First-principles data

K<sub>3</sub>CrRh<sub>2</sub>Se<sub>6</sub> (No. 12) / DFT-r2SCAN / volume per atom 23.1 Å³/atom
TiCrGe (No. 189), j: 0.35, double counting: fixed, bands: r2scan, kelvin: 600 / r2SCAN+DMFT at 600 K with J = 0.35 eV and a fixed double counting / relative DMFT spectral weight of the magnetic ions at the poorer gap edge (taken as 0 for no gap or a gap set by a wide band) 0.00 %
Sn<sub>2</sub>Bi<sub>2</sub>Te<sub>2</sub>S<sub>3</sub> (No. 8) / DFT-r2SCAN (remark: doubtful: the cell and its end members may not have kept one structure) / mixing enthalpy with respect to Cm Sn<sub>2</sub>Bi<sub>2</sub>Te<sub>5</sub> and Cm Sn<sub>2</sub>Bi<sub>2</sub>S<sub>5</sub> 33.81 meV per atom
Ge(TeO<sub>3</sub>)<sub>2</sub> (No. 14), tellurium-site chromium, in the growth that favours it most / r2SCAN with HSE06 band edges / formation energy ΔE<sub>f</sub> with the Fermi level at the center of the bandgap 3.13 eV
Ca<sub>2</sub>Cu<sub>5</sub>Au<sub>5</sub> (No. 47) / DFT-r2SCAN / volume per atom 17.6 Å³/atom
La6Ge2PSe3 (C2/m) / r2SCAN+rVV10 / 5d-projected electron count per La site in the occupied bands 1.9 / 4f-projected electron count per La site in the occupied bands 0.2 / mean energy of the filled lanthanum 4f states measured from the Fermi level -1.94 eV / 4s-projected electron count per Ge site in the occupied bands 1.3 / mean energy of the filled germanium 4s states measured from the Fermi level -7.47 eV / 4p-projected electron count per Ge site in the occupied bands 3.0
Ga<sub>2</sub>Al<sub>4</sub>O<sub>9</sub> (No. 165) / DFT-r2SCAN (remark: without LO-TO splitting) / ω<sub>max</sub>(Γ) 820 cm⁻¹
wurtzite cadmium(II) oxide / DFT-r2SCAN / average vibrational frequency of the cadmium atoms 120 cm⁻¹ / average vibrational frequency of the oxygen atoms 387 cm⁻¹
Mn<sub>2</sub>SnV<sub>3</sub>(PO<sub>4</sub>)<sub>6</sub> (No. 1) / r2SCAN+U / largest magnetic moment from the spin density integrated over an atomic sphere 4.34 μ_B
Bi<sub>3</sub>O<sub>4</sub>At (No. 123) / r2SCAN shifted to the HSE06 gap / zero-frequency electronic refractive index 2.66 / ε<sub>∞</sub> 7.08 / 589 nm refractive index 2.97 / long-wavelength birefringence 0.176 / optical birefringence at 589 nm 0.356 / E<sub>onset</sub> (direct absorption, α = 1/μm) 1.86 eV
Ca<sub>2</sub>ZnIn<sub>5</sub> (No. 139) / DFT-r2SCAN / volume per atom 24.5 Å³/atom
IrSb2 (P21/c), Sb vacancy, site 4e at 0.35 0.13 0.62 / r2SCAN with HSE06 band edges (remark: further charges may be stable) / E(0/-) - E<sub>VBM</sub> 0.40 eV / E<sub>CBM</sub> - E(0/-) 0.36 eV / E(-/2-) - E<sub>VBM</sub> 0.60 eV / E<sub>CBM</sub> - E(-/2-) 0.16 eV
C<sub>9</sub>H<sub>18</sub>Cl<sub>4</sub>N<sub>3</sub>O<sub>2</sub>P<sub>3</sub> (No. 2) / r2SCAN+rVV10 shifted to the HSE06 gap / zero-frequency electronic refractive index 1.65 / ε<sub>∞</sub> 2.71 / 589 nm refractive index 1.66 / long-wavelength birefringence 0.022 / optical birefringence at 589 nm 0.023 / Abbe number V<sub>d</sub> 57
R-3m NaLuS<sub>2</sub> (10-14) on I-42d CuGaS<sub>2</sub> (110) / r2SCAN+rVV10 / work of separation W<sub>sep</sub> 0.676 J/m² / shortest interatomic distance across the interface 2.35 Å / interface dipole -1.54 eV
Ruddlesden-Popper Sr<sub>3</sub>Fe<sub>2</sub>O<sub>7</sub> / r2SCAN+U / m(Fe) 3.48 μ_B; vs observed: ordered moment = 3.58 μB (for Fe, give or take 0.11, the in-plane moment of an elliptical helix, smaller along c, at 10 K, by neutron diffraction, on a single crystal)
SrTiSiO<sub>5</sub> (No. 15), silicon on the titanium site, in the growth that favours it most / r2SCAN with HSE06 band edges (remark: further charges may be stable) / formation energy ΔE<sub>f</sub> with the Fermi level at the center of the bandgap 0.95 eV